Q: What does MACE-MPA-0 (machine-learned potential) give for GaN (P4_2/mnm, #136)?
A: The V/N is 12 A^3/atom.
Experimentally, GaN (P63mc) has a volume of 11.52 Å³/atom (diffraction).

Q: What does r2SCAN+D3(BJ) give for BiSbO4 (I4_1/a, #88)?
A: The V/N is 13 A^3/atom.
Experiment gives BiSbO4 (C2/c) a volume of 12.86 Å³/atom (293 K, diffraction).

Task: estimate the r2SCAN+rVV10 result for CaP3NOF18 (P1, #1).
Answer: V/N 13 A^3/atom

Task: estimate the r2SCAN+rVV10 result for MgSn5Br12 (C2/m, #12).
Answer: V/N 33 A^3/atom

Task: estimate the r2SCAN result for Dy2Ru2GaSi3 (Amm2, #38).
Answer: V/N 18 A^3/atom

Q: What does PBEsol give for Ta3Sn (Pm-3n) (+3% uniaxial strain along [111])?
A: The V/N is 18 A^3/atom.
In experiments on unstrained Ta3Sn (Pm-3n), the volume is 18.36 Å³/atom (diffraction).

Task: estimate the r2SCAN+U result for Co3In2O8 (C2/m, #12).
Answer: V/N 10 A^3/atom

Task: estimate the HSE06 result for Sc4InGa (Amm2, #38).
Answer: V/N 22 A^3/atom

Q: What does r2SCAN+rVV10 give for Br (I4/m)?
A: The V/N is 35 A^3/atom.
When Br (Cmce) is measured, the volume is 33.99 Å³/atom (250 K, diffraction).

Task: estimate the r2SCAN result for VAu6Zn (P4/mmm, #123).
Answer: V/N 17 A^3/atom

Task: estimate the PBEsol result for CePt4In (F-43m, #216) (under biaxial strain of +2% in the (001) plane).
Answer: V/N 18 A^3/atom

Q: What does r2SCAN give for Th6RuSn2 (P-62m, #189)?
A: The V/N is 29 A^3/atom.

Task: estimate the rVV10 result for COTe (R3m, #160) (ε_[11-20] = +1%, uniaxial).
Answer: V/N 26 A^3/atom

Q: What does r2SCAN give for RuRhZnSn (F-43m)?
A: The V/N is 15 A^3/atom.

Task: estimate the r2SCAN result for Mg3Cu4Ge4 (Immm, #71).
Answer: V/N 16 A^3/atom

Task: estimate the PBEsol result for BaZnAl4Si2 (P4/mmm, #123).
Answer: V/N 20 A^3/atom